DFT results

When γ-TiCu in P4/nmm is calculated with r2SCAN, the volume per atom is 14.1 Å³/atom. Experiment gives it a volume of 14.22 Å³/atom (diffraction).
We ran PW91 on hexagonal close-packed Y (under 2 GPa pressure) and found that its N(E) within ~0.2 eV of E_F is 1.911 states/eV per atom and its average band velocity magnitude at E_F is 2.595 10⁵ m/s.
We ran PBEsol on CTiW in P3m1, #156 and found that its direction-averaged ρλ is 43.78 10⁻¹⁶ Ω m², its resistivity–mean free path product in the basal plane is 49.35 10⁻¹⁶ Ω m², its out-of-plane (c-axis) ρλ product is 35.72 10⁻¹⁶ Ω m², its VRH Poisson's ratio is 0.290, its polycrystalline longitudinal elastic wave velocity v_l is 6.223 km/s and its transverse elastic wave velocity in the polycrystal is 3.386 km/s.
We ran r2SCAN on BeCY in P-6m2, #187 and found that its formation energy from the elements is -0.33 eV/atom.
We ran LDA on Ba2Mg4SbAs3 in Cm and found that its volume per atom is 26.9 Å³/atom.
When F8FeRh in C2/m, #12 is calculated with r²SCAN+U, the volume per atom is 15.5 Å³/atom.
We ran r2SCAN on H5Na3Ni in I4mm, #107 and found that its ρ is 2.26 g cm⁻³ and its cohesive energy (E_coh) is 2.40 eV/atom.
When Fe3LiO5 in C2/m, #12 is calculated with r²SCAN+U (remark: the magnetic order is undecided), the largest atomic magnetic moment is 3.96 μB, the saturation magnetization is 0.00 T and the FM stabilisation energy against the most favourable competing order is -169 meV per magnetic atom.
When Al2CuNi in P4/mmm, #123 is calculated with PBEsol, the lowest Γ-point phonon frequency excluding acoustic modes (imaginary reported as negative) is 151.9 cm^-1, the phonon contribution to the basal-plane electrical resistivity at room temperature is 5.735 μΩ·cm, the e-ph resistivity at room temperature (I ∥ c) is 6.374 μΩ·cm, the electron-phonon coupling strength λ is 0.238 and the average distance an electron travels between collisions at room temperature is 22.42 nm.
When rock-salt CTa is calculated with PBEsol, the bulk resistivity at room temperature is 15.0 μΩ·cm. In the lab, it shows a resistivity of 30 μΩ cm (fcc, 293 K).
We ran PBEsol on GaLaO4Sr in I4mm, #107 ((100) biaxial strain, ε = -0.5%) and found that its static k value is 30.6. In the lab, unstrained GaLaO4Sr (I4/mmm) shows a static permittivity of 22.
When Ag4BaCs in P6/mmm, #191 (NM calculation) is calculated with r2SCAN, the formation energy from the elements is -0.10 eV/atom.
We ran PBEsol on AuTa3 in Fm-3m, #225 and found that its N(E) within ~0.4 eV of E_F is 0.852 states/eV per atom, its polycrystalline shear modulus in the Voigt-Reuss-Hill approximation is 58.07 GPa, its Young's modulus E in the Hill approximation is 159.9 GPa, its Γ-point frequency of the computational cell's topmost phonon branch is 175.3 cm^-1, its mixing enthalpy (reference states: Ta and Au, both in space group Im-3m) is 66.67 meV per atom and its VRH Poisson's ratio is 0.377.
When BaMg2SbAs in C2/m is calculated with PBEsol, the transverse elastic wave velocity in the polycrystal is 2.602 km/s, the elastic Debye temperature θ_D is 279.2 K and the directionally averaged hole effective mass (harmonic mean) is 0.247 m₀.
We ran GW (G₀W₀@r²SCAN) on GaNbO6Sr2 in I4/m, #87 and found that its calculated E_gap is 5.46 eV. As measured, it has a band gap of 3.8 eV (powder, diffuse reflectance).
When CaSnN2 in R-3m is calculated with BLYP (remark: doubtful: the cell is unstable against strain in DFT), the second-order elastic constant C11 is 76.23 GPa, the second-order elastic constant C12 is 27.34 GPa, the second-order elastic constant C13 is 32.59 GPa, the second-order elastic constant C33 is 181.5 GPa and the second-order elastic constant C44 is 0.05 GPa.